{"compound": "famatinite Cu3SbS4", "space_group": "I-42m", "experiment": "volume = 19.55 Å³/atom (diffraction)", "method": "HSE06 hybrid DFT", "volume [A^3/atom]": 19.7}
{"compound": "Na2ZnSn2S6", "space_group": "Fdd2", "experiment": "volume = 25.28 Å³/atom (293 K, diffraction)", "method": "MS2", "volume [A^3/atom]": 25.7}
{"compound": "intermetallic Ni5Al", "space_group": "Pmmn", "method": "DFT (PBEsol)", "volume [A^3/atom]": 10.7}
{"compound": "intermetallic MgTiRhGa", "space_group": "F-43m", "method": "PET-OMAD-S+D3(BJ) (machine-learned potential)", "volume [A^3/atom]": 14.2}
{"compound": "yttrium cobalt germanide YCoGe2", "space_group": "Cmcm", "method": "r2SCAN meta-GGA", "volume [A^3/atom]": 17.5}
{"compound": "potassium hafnium oxide K2HfO3", "space_group": "Pnma", "method": "r2SCAN meta-GGA", "volume [A^3/atom]": 17.6}
{"compound": "intermetallic Nb6Mo", "space_group": "R-3", "method": "r2SCAN meta-GGA", "volume [A^3/atom]": 17.6}
{"compound": "intermetallic HfZrPd2", "space_group": "P4/mmm", "method": "r2SCAN meta-GGA", "volume [A^3/atom]": 18.4}
{"compound": "niobium molybdenum oxide NbMoO4", "space_group": "P2/c", "method": "r2SCAN meta-GGA", "volume [A^3/atom]": 11.6}
{"compound": "MoBr6", "space_group": "P-31m", "system": "at 4.5 GPa", "method": "HSE06+D3(BJ)", "volume [A^3/atom]": 23.8}
{"compound": "Nb4GeSiC2", "space_group": "P-6m2", "method": "r2SCAN meta-GGA", "volume [A^3/atom]": 14.1}
{"compound": "intermetallic CoZn3", "space_group": "I4/mmm", "method": "r2SCAN meta-GGA", "volume [A^3/atom]": 12.7}
{"compound": "potassium lithium oxide KLiO2", "space_group": "Cmme", "method": "r2SCAN meta-GGA", "volume [A^3/atom]": 12.4}
{"compound": "intermetallic V5Au", "space_group": "Cmmm", "method": "DFT-LDA", "volume [A^3/atom]": 13.2}
{"compound": "CsRbNa2Zr2O6", "space_group": "Amm2", "method": "PBE0-1/3+SOC", "volume [A^3/atom]": 17.2}
{"compound": "strontium vanadium platinum oxide Sr2VPtO6", "space_group": "Fm-3m", "method": "r2SCAN meta-GGA", "volume [A^3/atom]": 12.1}
{"compound": "lead cadmium uranium oxide Pb2CdUO8", "space_group": "Cmmm", "method": "r2SCAN meta-GGA", "volume [A^3/atom]": 14.4}
{"compound": "HfTa2N4", "space_group": "Cmcm", "method": "r2SCAN meta-GGA", "volume [A^3/atom]": 11.1}
{"compound": "In3AlGaPAs4", "space_group": "C2", "system": "(100) in-plane biaxial strain of -3%", "method": "HSE06 hybrid DFT", "remark": "doubtful: the cell may not be fully relaxed", "volume [A^3/atom]": 24.5}
{"compound": "Heusler ScPd2Sn", "experiment": "volume = 17.19 Å³/atom (diffraction)", "method": "r2SCAN meta-GGA", "volume [A^3/atom]": 17.5}
{"compound": "Zr2NiPdCu2Al2", "space_group": "P-4m2", "method": "r2SCAN meta-GGA", "volume [A^3/atom]": 15.1}
{"compound": "mercury cadmium fluoride HgCdF2", "space_group": "R-3m", "method": "r2SCAN+rVV10", "volume [A^3/atom]": 21.0}
{"compound": "chalcopyrite-type ZnSnP2", "method": "HSE06+D3", "volume [A^3/atom]": 21.9}
{"compound": "intermetallic Pt2AgCu3", "space_group": "P4/mmm", "method": "r2SCAN meta-GGA", "volume [A^3/atom]": 13.7}